Computed values

At the r2SCAN+rVV10 level, rhombohedral Tl3Y3SnS8 (R-3m, rhombohedral) shows an atomic volume of 27.0 Å^3/atom.
As measured, TiS2 (C2/m) has a volume of 39.12 Å³/atom (diffraction). At the DFT-r2SCAN level, orthorhombic TiS2 (titanium disulphide) (Pnma, orthorhombic) shows an atomic volume of 16.1 Å^3/atom.